Computed values

r²SCAN predicts that Au1 O3 Sb1 (No. 12) has a modulus of rigidity (G) of 28 GPa and a modulus of elasticity of 74 GPa.
r²SCAN gives Cr3 Mn1 Na3 S8 (No. 166) a modulus of rigidity (G) of 36.3 GPa, a modulus of elasticity of 89.6 GPa, a Poisson's ratio ν of 0.23, a crystal density of 3.16 g/cc, a hydrostatic bulk modulus of 53.8 GPa and a universal elastic anisotropy index of 0.93.
r²SCAN gives C1 Ga2 O1 Sc6 (No. 123) a modulus of rigidity (G) of 86.5 GPa, a modulus of elasticity of 205 GPa, a Poisson's ratio ν of 0.19, a crystal density of 4.25 g/cc, a hydrostatic bulk modulus of 109 GPa and a universal elastic anisotropy index of 0.04.
r²SCAN gives Ba4 Ga1 Si3 (No. 25) a modulus of rigidity (G) of 19.7 GPa, a modulus of elasticity of 48.9 GPa, a Poisson's ratio ν of 0.24, a crystal density of 4.47 g/cc, a hydrostatic bulk modulus of 30.7 GPa and a universal elastic anisotropy index of 1.2.
r2SCAN+U+rVV10 predicts that Cl8 Mg1 Mn3 (No. 166) has a modulus of rigidity (G) of 13.1 GPa, a modulus of elasticity of 33.3 GPa, a Poisson's ratio ν of 0.27, a crystal density of 2.88 g/cc, a hydrostatic bulk modulus of 20.8 GPa and a universal elastic anisotropy index of 2.9.
r²SCAN gives Ge1 O4 Sn1 (No. 65) a modulus of rigidity (G) of 118 GPa and a modulus of elasticity of 302 GPa.
r2SCAN+rVV10 predicts that Bi1 Ca2 Sb1 Zn1 (No. 59) has a modulus of rigidity (G) of 24.8 GPa, a modulus of elasticity of 62.2 GPa, a Poisson's ratio ν of 0.25, a crystal density of 5.53 g/cc, a hydrostatic bulk modulus of 41.1 GPa and a universal elastic anisotropy index of 0.15.
r²SCAN predicts that Cu4 Nb1 Ru1 (No. 216) has a modulus of rigidity (G) of 80.0 GPa, a modulus of elasticity of 213 GPa, a Poisson's ratio ν of 0.33, a crystal density of 9.83 g/cc, a hydrostatic bulk modulus of 212 GPa and a universal elastic anisotropy index of 0.22.
r2SCAN+rVV10 predicts that RhTi2Se6 (C2/m) has a modulus of rigidity (G) of 18.8 GPa, a modulus of elasticity of 48.4 GPa, a Poisson's ratio ν of 0.29, a crystal density of 5.72 g/cc, a hydrostatic bulk modulus of 32.4 GPa and a universal elastic anisotropy index of 4.0.
r2SCAN+rVV10 gives Cu2MgSn3S8 (R-3m) a modulus of rigidity (G) of 38 GPa and a modulus of elasticity of 98 GPa.
r²SCAN predicts that Sr3Zn4In2 (C2/m) has a modulus of rigidity (G) of 22.0 GPa, a modulus of elasticity of 55.5 GPa, a Poisson's ratio ν of 0.26, a crystal density of 5.29 g/cc, a hydrostatic bulk modulus of 37.4 GPa and a universal elastic anisotropy index of 0.76.
r2SCAN+U predicts that P2-type NaCoO$_2$ has a modulus of rigidity (G) of 97.4 GPa, a modulus of elasticity of 243 GPa, a Poisson's ratio ν of 0.24, a crystal density of 5.06 g/cc, a hydrostatic bulk modulus of 156 GPa and a universal elastic anisotropy index of 0.52.
r2SCAN+rVV10 gives K2 N3 Re1 (No. 63) a modulus of rigidity (G) of 18 GPa and a modulus of elasticity of 46 GPa.
r2SCAN+rVV10 gives Be1 Cl3 Cs1 (No. 12) a modulus of rigidity (G) of 7.6 GPa, a modulus of elasticity of 19.7 GPa, a Poisson's ratio ν of 0.30, a crystal density of 3.00 g/cc, a hydrostatic bulk modulus of 15.9 GPa and a universal elastic anisotropy index of 0.56.
r²SCAN predicts that Sb2 Sc7 Te2 (No. 44) has a modulus of rigidity (G) of 34.7 GPa, a modulus of elasticity of 89.9 GPa, a Poisson's ratio ν of 0.29, a crystal density of 5.14 g/cc, a hydrostatic bulk modulus of 72.5 GPa and a universal elastic anisotropy index of 0.68.
r2SCAN+U predicts that Al2 Ge1 Ni1 O6 (No. 146) has a modulus of rigidity (G) of 134 GPa, a modulus of elasticity of 338 GPa, a Poisson's ratio ν of 0.26, a crystal density of 5.18 g/cc, a hydrostatic bulk modulus of 237 GPa and a universal elastic anisotropy index of 0.14.
r²SCAN predicts that Sc4RhPdGa2 (R-3m) has a modulus of rigidity (G) of 39.5 GPa, a modulus of elasticity of 106 GPa, a Poisson's ratio ν of 0.34, a crystal density of 6.08 g/cc, a hydrostatic bulk modulus of 109 GPa and a universal elastic anisotropy index of 0.75.
r2SCAN+U predicts that DyCrTeO6 (P-31c) has a modulus of rigidity (G) of 82.0 GPa, a modulus of elasticity of 211 GPa, a Poisson's ratio ν of 0.29, a crystal density of 6.60 g/cc, a hydrostatic bulk modulus of 161 GPa and a universal elastic anisotropy index of 0.49.
In the lab, UO2 (Fm-3m) shows a shear modulus of 83.41 GPa (fluorite, 296 K, Hill average of measured single-crystal constants, ultrasonic pulse), a Young's modulus of 221 GPa (isotropic average of measured elastic constants), a Poisson's ratio of 0.302 (cubic), a density of 10.96 g/cm³ (fcc, crystal density) and a bulk modulus of 208.9 GPa (fluorite, 296 K, adiabatic, from single-crystal constants, ultrasonic pulse). r2SCAN+U gives uraninite (UO$_2$) a modulus of rigidity (G) of 86.7 GPa, a modulus of elasticity of 228 GPa, a Poisson's ratio ν of 0.31, a crystal density of 10.9 g/cc, a hydrostatic bulk modulus of 204 GPa and a universal elastic anisotropy index of 0.60.
r²SCAN gives AgBiCl4 (C2/c) a modulus of rigidity (G) of 4 GPa and a modulus of elasticity of 9 GPa.
r²SCAN predicts that BaGa2As2O7 (R32) has a modulus of rigidity (G) of 20.1 GPa, a modulus of elasticity of 54.6 GPa, a Poisson's ratio ν of 0.36, a crystal density of 4.31 g/cc, a hydrostatic bulk modulus of 63.6 GPa and a universal elastic anisotropy index of 2.0.
r²SCAN gives C1 N4 Zr5 (No. 87) a modulus of rigidity (G) of 165 GPa, a modulus of elasticity of 408 GPa, a Poisson's ratio ν of 0.23, a crystal density of 7.10 g/cc, a hydrostatic bulk modulus of 256 GPa and a universal elastic anisotropy index of 0.16.
r²SCAN predicts that As2 Ca1 Ga2 O7 (No. 155) has a modulus of rigidity (G) of 24.3 GPa, a modulus of elasticity of 65.4 GPa, a Poisson's ratio ν of 0.35, a crystal density of 4.02 g/cc, a hydrostatic bulk modulus of 67.7 GPa and a universal elastic anisotropy index of 2.0.
r²SCAN predicts that Cu2MgCdO4 (C2/m) has a modulus of rigidity (G) of 58 GPa and a modulus of elasticity of 152 GPa.